r2SCAN-L predicts that sulfur at the tellurium position (STe) (3-fold site) in AgInZrTe$_{3}$ (space group P$\bar{1}$, #2) (1 in 18) (remark: doubtful: it includes the strain energy of another functional's geometry) has a substitution energy E$_{sub}$ of -0.7 eV.
hybrid DFT (HSE06) predicts that Cu$_{2}$CdSnTe$_{3}$S (space group Cm, #8) has a theoretical lowest direct bandgap of 0.73 eV, a theoretical E$_{g}$^SOC of 0.59 eV and a theoretical direct band gap with SOC of 0.60 eV.
the study of adsorption in HSE06+D4 (starting from r2SCAN's structures) predicts that a (100)-oriented surface of TiMo$_{7}$ (space group P4/mmm, #123) has a hydrogen adsorption energy E$_{ads}$ at the HSE06-D4 level of -1.19 eV.
DFT (r2SCAN) predicts that MgPd$_{6}$Al$_{8}$ (space group R$\bar{3}$, #148) has a plasma frequency ω$_{p}$ of 5.26 eV, a root-mean-square Fermi velocity of 8.39 ×10⁵ m/s, a ρ·λ of 16.1 ×10⁻¹⁶ Ω m², a smallest intraband plasma frequency of 4.70 eV, a Drude plasma energy (maximum over directions) of 5.52 eV and a figure of merit ρλ along the optimal transport axis of 15.2 ×10⁻¹⁶ Ω m².
r2SCAN with HSE06 band edges predicts that Nb on Hf's site in K2HfH6 (space group P-62m) has a number of unpaired electrons per defect of charge +1 of 0.00, a number of unpaired electrons per defect of charge 0 of 1 and a number of unpaired electrons per defect of charge -1 of 0.00.
r2SCAN+rVV10 predicts that melt-quenched amorphous Ge$_{15}$Sb$_{34}$Se$_{51}$ (remark: a learned potential made the glass) has an electronic dielectric constant ε$_{el}$ of 12.6 and a static relative permittivity of 28.9.
SevenNet-l3i5 (machine-learned potential) predicts that carbon at the phosphorus position (CP) in SrGe$_{2}$P$_{2}$ (space group R$\bar{3}$m, #166) (1 in 14) (remark: doubtful: it includes the strain energy of another functional's geometry) has a substitution energy E$_{sub}$ of 2.3 eV.
DFT (r2SCAN) gives perovskite neodymium scandium oxide an orientation-averaged shear modulus G of 88.3 GPa, an isotropic Young's modulus of 227 GPa, an isotropic Poisson's ratio of 0.283, an elastic stiffness constant C$_{11}$ of 288 GPa, an elastic stiffness constant C$_{12}$ of 116 GPa and an elastic stiffness constant C$_{13}$ of 130 GPa.
WC predicts that PbHg$_{2}$ZnTe$_{4}$ (space group R3m, #160) has a formation energy of -0.1 eV per atom.
r2SCAN+rVV10 gives V$_{3}$Sb(100) [Pm$\bar{3}$n] on KAlF$_{4}$(001) [P4/mbm] (remark: this method failed a lab check: work of separation) an ideal work of separation of 0.50 J/m^2.
DFT (r2SCAN) predicts that FeNi$_{12}$Sn$_{3}$ (space group P4/mmm, #123) has a density of states at the Fermi level with spin-orbit coupling of 0.44 per eV per atom.
hybrid DFT (HSE06) gives K$_{2}$TlScBr$_{6}$ (space group R3, #146) a theoretical lowest direct bandgap of 4.07 eV, a theoretical E$_{g}$^SOC of 3.86 eV and a theoretical direct band gap with SOC of 3.93 eV.
hybrid DFT (HSE06) gives an interstitial boron atom (B$_{i}$) in melt-quenched amorphous Al$_{28.57}$Mg$_{14.29}$O$_{57.14}$ (mean over sites) (remark: this method missed its lab check; a learned potential made the glass) a vertical charge transition level above the VBM, charge +2 to +3 of 1.55 eV, a vertical transition level (+2 → +3), depth below the conduction band minimum of 3.68 eV, a vertical charge transition level above the VBM, charge +1 to +2 of 0.39 eV and a vertical transition level (+1 → +2), depth below the conduction band minimum of 4.79 eV.
DFT (r2SCAN) predicts that ZrSSe (space group P6$_{3}$mc, #186) has a theoretical bandgap energy of 1.0 eV. Experimentally, ZrSSe (alloy, P-3m1) has a band gap of 1.32 eV (optical absorption).
r2SCAN+rVV10 gives RbMgNpBr$_{6}$ (space group P$\bar{3}$1c, #163) an effective density of states at the valence band edge at 300 K of 1.2e+21 cm⁻³, an energy separation to the next valence band of the same spin of 0.00 eV and a splitting between the highest spin-up and highest spin-down valence states of 2.06 eV.
HSE06+D3 gives cubic tricobalt tetraoxide (remark: D3 may have made this false; without LO-TO splitting) a top zone-centre optical mode of 756 cm^-1. In the lab, Co3O4 (Fd-3m) shows a highest zone-centre phonon of 694 cm⁻¹ (spinel, powder, Raman spectroscopy).